Measurements on SiC (P63mc) find a volume of 10.34 Å³/atom (diffraction) and a density of 3.2 g/cm³ (2H wurtzite, single crystal, X-ray density, X-ray diffraction). Measurements on SiC (phase not stated) find a bulk modulus of 213 GPa (ceramic). Measurements on SiC (α, P63mc) find a heat capacity of 27.69 J/(mol K). r2SCAN predicts that 2H-SiC (P63mc, #186) has a volume V at T = 300 K of 10.43 Å^3/atom, a mass density at 300 K of 3.19 g/cm3, a static-lattice bulk modulus of 228 GPa, an incompressibility at 0 K of 222 GPa, an incompressibility at 300 K of 222 GPa and a constant-pressure heat capacity at 300 K of 27.0 J/(mol K).

r2SCAN predicts that Li2HgZnF8 (C2/m, #12) has an energy above the convex hull of 35 meV atom⁻¹, an atomization energy per atom of 3.12 eV/atom, a N(E_F) of 0.25 per eV per atom, a bare Sommerfeld coefficient of 7.1 mJ/(mol K²), a theoretical density of 5.12 g/cm3 and a formation energy per atom including spin-orbit coupling of -2.121 eV/atom.